Computed values

hexagonal Hf5Si3 (P6_3/mcm, hexagonal), point defect Ti(Si), substituted fraction x = 1/12 by r2SCAN => lattice constant a 7.887 Å, lattice constant c 5.512 Å, mean distance from the doped site to its 11 nearest neighbours 2.882 Å, change in volume per atom 1.260 %
cubic YbP (ytterbium(III) phosphide) (Fm-3m, cubic) by PBEsol => lattice constant a 5.516 Å [experiment: a = 5.554 Å (NaCl type)]
Sn3SeTe2 (P-3m1), P substituting for Se, 1 in 4 by r2SCAN => lattice constant a 4.385 Å, lattice constant c 10.77 Å, mean distance from the doped site to its 6 nearest neighbours 2.891 Å, change in volume per atom -2.014 %
tetragonal PtSr2H4 (I4/mmm, tetragonal) by HSE06 => lattice constant a 3.842 Å, lattice constant c 14.04 Å, density 6.001 g/cm³, mean distance to the nearest neighbour 2.093 Å
wurtzite magnesium selenide (P6_3mc, hexagonal), point defect Bi(Mg), substituted fraction x = 1/24 by HSE06 => lattice constant a 4.251 Å, lattice constant c 6.867 Å, mean distance from the doped site to its 4 nearest neighbours 2.946 Å, change in volume per atom 1.853 %
orthorhombic cadmium metatitanate (Pnma, orthorhombic), -0.8% uniaxial deformation along [001] by r2SCAN => lattice constant a 5.455 Å, lattice constant b 7.654 Å, lattice constant c 5.280 Å, density 6.275 g/cm³, mean distance to the nearest neighbour 2.025 Å, shortest distance from Ti to its first shell of neighbours 1.966 Å [experiment: CdTiO3 (Pnma): a = 5.422, b = 7.62, c = 5.307 Å (295 K, neutron powder diffraction, on the paper's own axes); unstrained CdTiO3 (orthorhombic, Pnma): density = 6.5 g/cm³ (298 K)]
rhombohedral Zr2Mg3 (R-3m, rhombohedral), point defect Hf(Zr), substituted fraction x = 1/14 by r2SCAN => lattice constant a 3.225 Å, lattice constant c 38.77 Å, mean distance from the doped site to its 12 nearest neighbours 3.175 Å, change in volume per atom -0.181 %
rhombohedral CuNi (R-3m, rhombohedral) by r2SCAN => lattice constant a 2.488 Å, lattice constant c 24.51 Å, density 9.272 g/cm³, mean distance to the nearest neighbour 2.461 Å
trigonal ZnBeMgSe3 (P3m1, trigonal) by r2SCAN => lattice constant a 3.941 Å, lattice constant c 9.813 Å, density 4.223 g/cm³, mean distance to the nearest neighbour 2.365 Å, shortest distance from Mg to its first shell of neighbours 2.499 Å, longest distance from Mg to its first shell of neighbours 2.560 Å
trigonal Zn2Au2LaCd (P-3m1, trigonal) by r2SCAN => lattice constant a 4.504 Å, lattice constant c 7.078 Å, density 10.36 g/cm³, mean distance to the nearest neighbour 2.771 Å, shortest distance from La to its first shell of neighbours 3.261 Å, longest distance from La to its first shell of neighbours 3.539 Å
trigonal ZnPt2Ge2 (P-3m1, trigonal), under 6 GPa pressure by r2SCAN => lattice constant a 4.265 Å, lattice constant c 5.124 Å, density 12.36 g/cm³, mean distance to the nearest neighbour 2.513 Å, shortest distance from Pt to its first shell of neighbours 2.481 Å, longest distance from Pt to its first shell of neighbours 2.642 Å
tetragonal Al2Co4MoTa (P4/mmm, tetragonal) by PBEsol => lattice constant a 4.130 Å, lattice constant c 5.874 Å, density 9.392 g/cm³, mean distance to the nearest neighbour 2.528 Å, shortest distance from Mo to its first shell of neighbours 2.523 Å, longest distance from Mo to its first shell of neighbours 2.523 Å
TiSnNbS6 (Cm), Bi substituting for Sn, 16.7% Bi by r2SCAN+D3(BJ) => lattice constant a 13.14 Å, lattice constant b 3.498 Å, lattice constant c 8.470 Å, mean distance from the doped site to its 6 nearest neighbours 2.691 Å, change in volume per atom 1.019 %
orthorhombic LiO3 (lithium ozonide) (Imm2, orthorhombic) by r2SCAN => lattice constant a 2.730 Å, lattice constant b 4.975 Å, lattice constant c 5.487 Å, density 2.448 g/cm³, mean distance to the nearest neighbour 1.531 Å, mean distance from Li to its 6 nearest neighbours 2.147 Å [experiment: a = 3.053, b = 4.931, c = 5.197 Å (diffraction, on the paper's own axes)]
monoclinic KrF3 (P2_1/c, monoclinic), under 1 GPa pressure by r2SCAN+D3(BJ) => lattice constant a 5.977 Å, lattice constant b 7.011 Å, lattice constant c 5.861 Å, density 3.809 g/cm³, mean distance to the nearest neighbour 1.879 Å, shortest distance from F to its first shell of neighbours 1.866 Å
rhombohedral Fe2O3 (iron sesquioxide) (R-3c, rhombohedral), point defect Ge(Fe), substituted fraction x = 1/16 by r2SCAN => lattice constant a 5.062 Å, lattice constant c 13.70 Å, mean distance from the doped site to its 6 nearest neighbours 1.923 Å, change in volume per atom 17.25 %
monoclinic Ru3Mo2W3 (Pm, monoclinic) by r2SCAN => lattice constant a 5.480 Å, lattice constant b 4.419 Å, lattice constant c 5.489 Å, density 14.36 g/cm³, mean distance to the nearest neighbour 2.646 Å, β of the conventional cell 114.4 °
monazite-type lanthanum orthovanadate by optB86b-vdW => lattice constant a 6.712 Å, lattice constant b 7.278 Å, lattice constant c 8.384 Å, cell angle β 125.79 degrees [experiment: b = 7.276, c = 6.724 Å (monoclinic monazite, 300 K, P21/n setting, powder XRD, on the paper's own axes)]
orthorhombic CuAsSe2 (Pnma, orthorhombic), point defect Mn(Cu), with 12.5% manganese by r2SCAN+D3(BJ) => lattice constant a 6.154 Å, lattice constant b 3.912 Å, lattice constant c 14.73 Å, mean distance from the doped site to its 4 nearest neighbours 2.493 Å, change in volume per atom 2.410 %
cubic Pt (platinum) (Fm-3m, cubic), biaxially strained by +0.75% in the (111) plane by r2SCAN => lattice constant a 3.947 Å, density 21.07 g/cm³, mean distance to the nearest neighbour 2.775 Å, shortest distance from Pt to its first shell of neighbours 2.775 Å, longest distance from Pt to its first shell of neighbours 2.807 Å, strain normal to the (111) plane -0.966 % [experiment: unstrained Pt (Fm-3m): density = 21.45 g/cm³ (pure); unstrained Pt (fcc, Fm-3m): a = 3.916 Å]
cubic titanium(IV) bromide by OFR2 => lattice constant a 11.125 Å [experiment: a = 11.3 Å (cubic, X-ray diffraction)]
VWPt2 (C2/m) by PBEsol => lattice constant a 5.358 Å, lattice constant b 8.039 Å, lattice constant c 2.686 Å, density 17.94 g/cm³, mean distance to the nearest neighbour 2.679 Å, mean distance from V to its 12 nearest neighbours 2.737 Å
cubic In (indium metal) (Pm-3n, cubic) by r2SCAN => lattice constant a 6.002 Å, density 7.053 g/cm³, mean distance to the nearest neighbour 3.090 Å [experiment: In (tetragonal, I4/mmm): density = 7.29 g/cm³ (calculated from X-ray cell)]
orthorhombic NbTi2Sb (Ama2, orthorhombic) by r2SCAN => lattice constant a 5.237 Å, lattice constant b 7.317 Å, lattice constant c 7.469 Å, density 7.204 g/cm³, mean distance to the nearest neighbour 2.682 Å, shortest distance from Ti to its first shell of neighbours 2.606 Å
orthorhombic Bi3CsSe5 (Pnma, orthorhombic) by PBE => lattice constant a 23.229 Å, lattice constant b 4.225 Å, lattice constant c 12.575 Å [experiment: a = 22.74, b = 4.171, c = 12.472 Å (293 K, diffraction, on the paper's own axes)]
tetragonal PbSr4S5 (I4/m, tetragonal) by r2SCAN => lattice constant a 9.542 Å, lattice constant c 6.024 Å, density 4.347 g/cm³, mean distance to the nearest neighbour 3.005 Å
tetragonal AlPdPt2 (P4/mbm, tetragonal) by r2SCAN => lattice constant a 5.363 Å, lattice constant c 4.114 Å
rhombohedral Mg2SeTe (R3m, rhombohedral), biaxially strained by -2.4% in the (0001) plane by r2SCAN => lattice constant a 4.274 Å, lattice constant c 21.91 Å, density 3.667 g/cm³, mean distance to the nearest neighbour 2.613 Å, shortest distance from Te to its first shell of neighbours 2.720 Å, longest distance from Te to its first shell of neighbours 2.782 Å
monoclinic Sn3Co2Y3 (C2/m, monoclinic), biaxially strained by -0.75% in the (001) plane by r2SCAN => lattice constant a 16.35 Å, lattice constant b 4.322 Å, lattice constant c 5.068 Å, density 6.972 g/cm³, mean distance to the nearest neighbour 2.719 Å, shortest distance from Sn to its first shell of neighbours 2.495 Å
orthorhombic Ga3InN4 (Amm2, orthorhombic), biaxially strained by +1% in the (001) plane by r2SCAN => lattice constant a 3.302 Å, lattice constant b 6.623 Å, lattice constant c 9.186 Å, density 6.282 g/cm³, mean distance to the nearest neighbour 1.977 Å, shortest distance from In to its first shell of neighbours 2.098 Å
NaCl-type strontium monosulfide by r2SCAN => lattice constant a 6.047 Å, density 3.596 g/cm³, mean distance to the nearest neighbour 3.023 Å, shortest distance from S to its first shell of neighbours 3.023 Å, longest distance from S to its first shell of neighbours 3.023 Å [experiment: a = 6.02 Å (298 K), density = 3.7 g/cm³ (NaCl type)]
tetragonal SnCoAu2 (P4/mmm, tetragonal) by PBEsol => lattice constant a 3.515 Å, lattice constant c 5.537 Å, density 13.87 g/cm³, mean distance to the nearest neighbour 2.690 Å, shortest distance from Au to another atom 2.611 Å